Simulation summary

Mg3Al2P4 (I222) was studied in HSE, where its formation energy equals -0.66 eV/atom.

TaAgCl8 (#13) was studied in r²SCAN+rVV10, where its formation energy equals -1.14 eV/atom.

ZrVF6 (R-3) was studied in r²SCAN+U, where its formation energy equals -3.66 eV/atom.

Within r²SCAN+rVV10, Ga2ZnCa2 (#63) is found to have a formation energy of -0.48 eV/atom.

Within LDA, wurtzite zinc telluride (#186) is found to have a formation energy of -0.42 eV/atom. In experiments on ZnTe (F-43m), the formation enthalpy is -119.2 kJ/mol (experimental value from handbooks).

Within PBE+D3(BJ), ReMoS3Te (#156) is found to have a formation energy of -0.55 eV/atom.

Within r²SCAN, LiSi2BN4 (#26) is found to have a formation energy of -1.14 eV/atom.

Within r²SCAN+U+rVV10, WAlCl8 (#63) is found to have a formation energy of -1.26 eV/atom.

Within r²SCAN, Rh7Mg4P6 (#229) is found to have a formation energy of -0.84 eV/atom.

Within r²SCAN, aurivilliusite (Hg2OI) is found to have a formation energy of -0.36 eV/atom.

Within PBE+U, Mn2Ag2Ge2O7 (#40) is found to have a formation energy of -1.65 eV/atom.

Within r²SCAN, SnSi3O8 (Immm) (remark: doubtful: it includes the strain energy of another functional's geometry) is found to have a formation energy of -2.55 eV/atom.